compound, symmetry, experiment, method, result
GaSbTe₂Y₄, P2/m, -, r²SCAN+rVV10, E above hull 27 meV/atom; energy of cohesion 4.87 eV per atom; total DOS at the Fermi energy 0.25 per eV per atom; band-structure Sommerfeld coefficient γ_band 4.80 mJ/(mol K²); mass per unit volume 5.83 g/cm³; formation energy E_f calculated with spin–orbit coupling (SOC) -1.345 eV per atom
scheelite-type KO₄Tc, I4₁/a, heat capacity = 123.3 J/(mol K) (298 K), r2SCAN, isochoric heat capacity C_V at T = 50 K 37.8 J/(mol K); isochoric heat capacity C_V at T = 100 K 68.4 J/(mol K); isochoric heat capacity C_V at T = 200 K 98.4 J/(mol K); isochoric heat capacity C_V at T = 298 K 114.0 J/(mol K); isochoric heat capacity C_V at T = 600 K 136.2 J/(mol K); isochoric heat capacity C_V at T = 1000 K 144.0 J/(mol K)
Mg₃MnO₄, Pmmm, -, r²SCAN+U, isochoric heat capacity C_V at T = 50 K 7.2 J/(mol K); isochoric heat capacity C_V at T = 100 K 44.0 J/(mol K); isochoric heat capacity C_V at T = 200 K 117.6 J/(mol K); isochoric heat capacity C_V at T = 298 K 154.4 J/(mol K); isochoric heat capacity C_V at T = 600 K 186.4 J/(mol K); isochoric heat capacity C_V at T = 1000 K 194.4 J/(mol K)
AlBi₂CuS₅, Cmc2₁, -, "PET-MAD, harmonic, on a structure that the potential relaxed and DFT didn't", "MLIP ratio of the top to the bottom of the first phonon gap (1 if gapless) 1; E_ZP (ML potential) 35.4 meV/atom; S_vib (298 K, MLIP) 305.1 J/(mol K)"
HfMo₂, I4/mmm, "HfMo2 (Fd-3m): formation enthalpy = -19.2 kJ/mol (powder, high-temperature direct synthesis calorimetry); HfMo2 (phase not stated): density = 11.5 g/cm³ (approximate)", r2SCAN, E above hull 48 meV/atom; energy of cohesion 5.99 eV per atom; total DOS at the Fermi energy 0.62 per eV per atom; band-structure Sommerfeld coefficient γ_band 4.38 mJ/(mol K²); mass per unit volume 11.87 g/cm³; formation energy E_f calculated with spin–orbit coupling (SOC) -0.121 eV per atom
Au₅Ge₂La, Immm, -, r2SCAN, E above hull 48 meV/atom; energy of cohesion 3.97 eV per atom; total DOS at the Fermi energy 0.34 per eV per atom; band-structure Sommerfeld coefficient γ_band 6.32 mJ/(mol K²); mass per unit volume 12.99 g/cm³; formation energy E_f calculated with spin–orbit coupling (SOC) -0.381 eV per atom
SeTi, P6̄m2, -, PBEsol, S_298.15 52.10 J/(mol K)
IrMo₄Ta₅, P4/mmm, -, r2SCAN, E above hull 58 meV/atom; energy of cohesion 7.24 eV per atom; total DOS at the Fermi energy 0.50 per eV per atom; band-structure Sommerfeld coefficient γ_band 11.8 mJ/(mol K²); mass per unit volume 14.85 g/cm³; formation energy E_f calculated with spin–orbit coupling (SOC) -0.305 eV per atom